{"formula": "anatase-type ZrO2", "sg": "I41/amd", "xc": "HSE06+BSE", "E_b^exc of the direct-exciton ground state [eV]": 0.514, "E_opt (first bright exciton) [eV]": 5.304, "refractive index n at 589 nm with electron-hole interaction": 2.149, "measured": "ZrO2 (phase not stated): refractive index = 2.2 (mean index)"}
{"formula": "zirconium germanate (ZrGeO4)", "sg": "I41/a, no. 88", "case": "ε_biax = +0.75% in the (001) plane", "xc": "HSE06+BSE", "E_b^exc of the direct-exciton ground state [eV]": 0.465, "E_opt (first bright exciton) [eV]": 5.333, "refractive index n at 589 nm with electron-hole interaction": 2.197}
{"formula": "α-beryllium iodide", "xc": "HSE06+BSE", "E_b^exc of the direct-exciton ground state [eV]": 0.823, "refractive index n at 589 nm with electron-hole interaction": 2.173, "measured": "refractive index = 1.952 (orthorhombic, at 589 nm, least principal value)"}
{"formula": "Li2O", "sg": "Pnma", "case": "+1.6% uniaxial strain along [100], other dimensions held", "xc": "HSE06+BSE", "E_b^exc of the direct-exciton ground state [eV]": 0.935, "E_opt (first bright exciton) [eV]": 6.504, "refractive index n at 589 nm with electron-hole interaction": 1.799, "measured": "unstrained Li2O (Fm-3m): refractive index = 1.644 (at 589 nm, handbook value)"}
{"formula": "CSe", "sg": "Pnma, no. 62", "case": "under an applied pressure of 0.5 GPa", "xc": "G0W0+BSE", "E_b^exc of the direct-exciton ground state [eV]": 1.790, "E_opt (first bright exciton) [eV]": 3.713, "onset energy of strong light absorption (abs. coeff. 10/μm) [eV]": 4.004, "reflectance R at λ = 589 nm [%]": 8.324, "real part of the complex refractive index at 589 nm": 1.811}
{"formula": "RbBrCl2", "sg": "R-3m, no. 166", "case": "ε_biax = +2% in the (0001) plane", "xc": "G0W0+BSE", "E_b^exc of the direct-exciton ground state [eV]": 2.761, "E_opt (first bright exciton) [eV]": 4.458}
{"formula": "SrBa2SO6", "sg": "Fm-3m, no. 225", "case": "under an applied pressure of 1.5 GPa", "xc": "HSE06+BSE", "E_b^exc of the direct-exciton ground state [eV]": 0.677, "refractive index n at 589 nm with electron-hole interaction": 2.044}
{"formula": "C7H8S", "sg": "P21, no. 4", "xc": "HSE06+BSE", "E_b^exc of the direct-exciton ground state [eV]": 1.220, "refractive index n at 589 nm with electron-hole interaction": 1.877}
{"formula": "SnMgP2O8", "sg": "C2/m, no. 12", "xc": "HSE06+BSE", "E_b^exc of the direct-exciton ground state [eV]": 0.848, "refractive index n at 589 nm with electron-hole interaction": 1.734}
{"formula": "SrTa2O6", "sg": "P-31m", "case": "+2.4% biaxial strain in the (10-10) plane, other dimensions held", "xc": "HSE06+BSE", "E_b^exc of the direct-exciton ground state [eV]": 1.199, "E_opt (first bright exciton) [eV]": 4.868, "refractive index n at 589 nm with electron-hole interaction": 2.080}
{"formula": "Li6NI3", "sg": "P-3m1, no. 164", "xc": "HSE06+BSE", "E_b^exc of the direct-exciton ground state [eV]": 0.508, "E_opt (first bright exciton) [eV]": 2.774, "refractive index n at 589 nm with electron-hole interaction": 2.414}
{"formula": "ZrBaN2O8", "sg": "P-3m1, no. 164", "xc": "HSE06+BSE", "E_b^exc of the direct-exciton ground state [eV]": 0.903, "refractive index n at 589 nm with electron-hole interaction": 1.919}
{"formula": "ZnF2", "sg": "I4/mmm", "case": "on the lattice of FeF2", "xc": "HSE06+BSE", "E_b^exc of the direct-exciton ground state [eV]": 0.921, "refractive index n at 589 nm with electron-hole interaction": 1.634, "measured": "unstrained ZnF2 (rutile, P42/mnm): refractive index = 1.497 (single crystal)"}
{"formula": "C2H6Mg", "sg": "P21/c, no. 14", "case": "constrained to the C2H6Zn lattice", "xc": "G0W0+BSE", "E_b^exc of the direct-exciton ground state [eV]": 0.689, "refractive index n at 589 nm with electron-hole interaction": 1.851}
{"formula": "Ti2HfGeO8", "sg": "Immm, no. 71", "xc": "HSE06+BSE", "E_b^exc of the direct-exciton ground state [eV]": 0.397, "refractive index n at 589 nm with electron-hole interaction": 2.363}
{"formula": "indium niobate (InNbO4)", "sg": "C2/m, no. 12", "xc": "HSE06+BSE", "E_b^exc of the direct-exciton ground state [eV]": 1.036, "E_opt (first bright exciton) [eV]": 4.567, "refractive index n at 589 nm with electron-hole interaction": 2.158}
{"formula": "TiGeO4", "sg": "I-4m2, no. 119", "xc": "HSE06+BSE", "E_b^exc of the direct-exciton ground state [eV]": 0.566, "E_opt (first bright exciton) [eV]": 3.753, "refractive index n at 589 nm with electron-hole interaction": 2.292}
{"formula": "Sc3Ga3WO12 (scandium gallium tungsten oxide)", "sg": "R3, no. 146", "case": "constrained to the Sc3In3WO12 lattice", "xc": "G0W0+BSE", "E_b^exc of the direct-exciton ground state [eV]": 0.807, "E_opt (first bright exciton) [eV]": 4.478, "refractive index n at 589 nm with electron-hole interaction": 2.245}
{"formula": "Tl2NbIO6", "sg": "R3m", "xc": "HSE06+BSE", "E_b^exc of the direct-exciton ground state [eV]": 0.453, "E_opt (first bright exciton) [eV]": 3.368, "refractive index n at 589 nm with electron-hole interaction": 2.494}
{"formula": "Cd3Nb2O8", "sg": "C2/m", "xc": "HSE06+BSE", "E_b^exc of the direct-exciton ground state [eV]": 0.552, "refractive index n at 589 nm with electron-hole interaction": 2.105}
{"formula": "CsLaPbF6 (cesium lanthanum lead fluoride)", "sg": "P3, no. 143", "case": "P3 ordering, 60% unlike pairs", "xc": "HSE06+BSE", "remark": "doubtful", "E_b^exc of the direct-exciton ground state [eV]": 1.420, "E_opt (first bright exciton) [eV]": 5.251, "refractive index n at 589 nm with electron-hole interaction": 1.754}
{"formula": "cadmium sulphate (CdSO4)", "sg": "C2/c, no. 15", "xc": "HSE06+BSE", "E_b^exc of the direct-exciton ground state [eV]": 1.035, "reflectance R at λ = 589 nm [%]": 7.256, "real part of the complex refractive index at 589 nm": 1.737}
{"formula": "FeScF6 (iron scandium fluoride)", "sg": "R-3, no. 148", "xc": "G0W0+BSE", "E_b^exc of the direct-exciton ground state [eV]": 2.967, "E_opt (first bright exciton) [eV]": 7.585, "refractive index n at 589 nm with electron-hole interaction": 1.446}
{"formula": "Sc2In2AlN5 (scandium indium aluminum nitride)", "sg": "R3m, no. 160", "case": "under an applied pressure of 8 GPa", "xc": "HSE06+BSE", "E_b^exc of the direct-exciton ground state [eV]": 0.225, "refractive index n at 589 nm with electron-hole interaction": 2.771}
{"formula": "CsMgBiCl6 (cesium magnesium bismuth chloride)", "sg": "P312, no. 149", "case": "under an applied pressure of 3 GPa", "xc": "HSE06+BSE", "E_b^exc of the direct-exciton ground state [eV]": 0.838, "E_opt (first bright exciton) [eV]": 4.034, "onset energy of strong light absorption (abs. coeff. 10/μm) [eV]": 3.908, "reflectance R at λ = 589 nm [%]": 11.19, "real part of the complex refractive index at 589 nm": 2.006}
{"formula": "zirconium molybdate (ZrMo2O8)", "sg": "C2/c, no. 15", "xc": "G0W0+BSE", "E_b^exc of the direct-exciton ground state [eV]": 0.921, "E_opt (first bright exciton) [eV]": 4.192, "refractive index n at 589 nm with electron-hole interaction": 2.293}
{"formula": "Sc2TiO5", "sg": "Cmcm", "xc": "HSE06+BSE", "E_b^exc of the direct-exciton ground state [eV]": 0.902, "E_opt (first bright exciton) [eV]": 4.156, "refractive index n at 589 nm with electron-hole interaction": 2.185}
{"formula": "scandium dioxide (ScO2)", "sg": "C2/m, no. 12", "case": "ε_biax = +1.2% in the (001) plane", "xc": "HSE06+BSE", "E_b^exc of the direct-exciton ground state [eV]": 0.800, "E_opt (first bright exciton) [eV]": 4.587, "refractive index n at 589 nm with electron-hole interaction": 2.208}
{"formula": "Y6WO12 (yttrium tungsten oxide)", "sg": "R-3, no. 148", "xc": "HSE06+BSE", "E_b^exc of the direct-exciton ground state [eV]": 1.058, "reflectance R at λ = 589 nm [%]": 13.60, "real part of the complex refractive index at 589 nm": 2.168}
{"formula": "zinc hexafluorozirconate (ZnZrF6)", "sg": "R-3, no. 148", "case": "+0.8% [0001] uniaxial strain", "xc": "HSE06+BSE", "E_b^exc of the direct-exciton ground state [eV]": 2.643, "E_opt (first bright exciton) [eV]": 6.572, "refractive index n at 589 nm with electron-hole interaction": 1.532}
{"formula": "Zn2TeSO8", "sg": "P-4m2", "xc": "HSE06+BSE", "E_b^exc of the direct-exciton ground state [eV]": 2.418, "E_opt (first bright exciton) [eV]": 3.023}
{"formula": "BaHfAs2O8", "sg": "C2/m", "xc": "G0W0+BSE", "E_b^exc of the direct-exciton ground state [eV]": 1.446, "E_opt (first bright exciton) [eV]": 5.855, "refractive index n at 589 nm with electron-hole interaction": 1.750}